PBEsol+DMFT at 600 K gives BiCuF6 (space group R-3) (double counting: following, kelvin: 600) a magnetic ions' share of the states at the poorer edge of the gap by DMFT, taken as 0 if there is no gap or a wide band sets it of 18 %.

DFT-r2SCAN gives HfRuTe (space group F-43m, no. 216) a volume of 20.5 Å³ per atom.

VASP (PBE+U) gives GaN:(C–Si) a level above the valence edge of 0.3469 eV, a barrier to hole capture of 0.000229 eV, a DLTS peak temperature of 162 K and a radiative electron capture coefficient of 4.08 10⁻¹³ cm³/s.

DFT-PBE predicts that ZrMn2Si2 (space group I4/mmm, no. 139) has a largest atomic moment of 1.90 μB, a magnetisation of 0.63 T, a size of the spin polarisation at Fermi level of 12 % and a lead of parallel spins over the best other order of 12 meV per magnetic atom.

DFT-PBEsol gives HfVGe2 (space group P4/mmm, no. 123) (remark: not the ground state) a lowest optical phonon at the zone centre (negative if imaginary) of 63.10 cm⁻¹.

r²SCAN with spin-orbit coupling predicts that YSbO2I2 (space group Cm, no. 8) has a band gap with spin-orbit coupling in r2SCAN of 2.32 eV.

r²SCAN+D4 predicts that orthorhombic GeS (orbitals: Ge S) has a theoretical excess of a free layer's least direct gap over its band gap of 0.00 eV, a depth of a free layer's highest filled level below the vacuum's of 5.32 eV, a step in the vacuum level across a free layer of 0.00 eV, a theoretical excess of a free layer's band gap over the crystal's of 0.68 eV and a net moment of a free layer of 0 μB per nm².

DFT (LDA) predicts that Li2AuGa (space group F-43m, no. 216) has a volume of 14.1 Å³ per atom. Experiment gives it a volume of 14.81 Å³/atom (diffraction).

DFT-PBE gives RuO2 (space group P42/mnm) a density of states within about 0.2 eV of the Fermi level of 0.589 states/eV per atom.

DFT (LDA) gives a free-standing 2D crystal of InGaSeTe (space group R3m, no. 160) (3-layer stack) a cleavage energy of 0.19 J/m².

GFN1-xTB (tight binding) gives InGaAsP3 (space group P3m1) (remark: without LO-TO splitting) a top optical phonon of 381 cm⁻¹.

DFT-r2SCAN predicts that Mg2PCl (space group Pmc21, no. 26) has a density of 1.95 g/cm³ and a cohesive energy of 3.17 eV/atom.

DFT-r2SCAN gives Na2CuFe3O8 (space group C2/m, no. 12) (remark: the magnetic order is undecided) a net moment of 0.36 μB per atom.

DFT-r2SCAN gives Ac3AlS6 (space group Cmc21) a static permittivity of 11.9.

PW91 gives cubic GaSb (uniaxial strain ε = +1% along [001]) an energy relative to the unstrained cell of 0.412 meV/atom and a uniaxial stress, positive in tension of 0.539 GPa.

r²SCAN+rVV10 predicts that Tl2ZrSnS4 (space group C2/c, no. 15) has a net moment of 0.00 μB per atom.

DFT-PBEsol gives AuCu3-type LaPd3 an electron-phonon coupling constant λ of 0.118 and an electrons' mean free path at 300 K of 26.48 nm.

DFT-PBEsol gives 8H-SiC (space group P63mc, no. 186) (ε_biax = +3% in the (0001) plane, all other strains zero) a mean distance to the nearest neighbour of 1.902 Å, a shortest distance from C to its first shell of neighbours of 1.900 Å and a longest distance from C to its first shell of neighbours of 1.933 Å.

r²SCAN, for the best-conducting or the mean polarisation predicts that Cs2AuSn2 (space group Cmcm, no. 63) has an energy of the lowest plasmon for the best-conducting or the mean polarisation of 6.98 eV.

DFT-r2SCAN predicts that FeN (space group Pm-3m) has a density of 6.31 g/cm³, an energy above competing phases of 471 meV/atom, a cohesive energy of 4.40 eV/atom and a states at Fermi level of 0.52 per eV per atom.

DFT-HSE06 gives ZnPtV2O8 (space group C2/m, no. 12) a theoretical band gap of 3.38 eV.

DFT-r2SCAN predicts that LuLi (space group Pm-3m) has a theoretical band gap of 0.00 eV.

DFT-HSE06 predicts that Lu2Ge2O7 (space group C2/m) has a theoretical least direct gap of 5.74 eV, a density of 6.71 g/cm³ and an energy above competing phases of -23 meV/atom.

DFT-r2SCAN gives LaMnGa2Al (space group I-4m2, no. 119) an energy of formation of -0.58 eV per atom.